Compound; Symmetry; System; expt.; Theory; Theoretical E_g^dir [eV]
TlO4Cl; F-43m; -; -; rSCAN; 5.261
wurtzite silver bromide; P63mc; -; AgBr (phase not stated): smallest direct gap 4.44 eV (4.2 K, exciton peak plus binding energy, optical absorption); r2SCAN meta-GGA; 1.531
indium phosphide (InP); -; +1% uniaxial strain along [111]; unstrained InP (F-43m): band gap 1.35 eV (300 K); HSE06 hybrid DFT; 1.267
CsLiTe2; P63/mmc; at 1.5 GPa; -; HSE06 hybrid DFT; 0.380
boron nitride (BN); Fmm2; +1% biaxial strain in the (010) plane; BN (hexagonal (h-BN), P63/mmc): smallest direct gap 6.4 eV (film, 300 K, photocurrent spectroscopy); GW (G0W0@PBEsol); 6.144
In2Ga6TeSe7; P3m1; +3.6% shear strain between [1-100] and [0001]; -; HSE06@PBE; 0.996
delafossite LaCuO2; -; -; -; HSE06 hybrid DFT; 3.982
LAO (LaAlO3); P63/mmc; -; LaAlO3 (perovskite, R-3c): band gap 5.6 eV; DFT-LDA; 3.211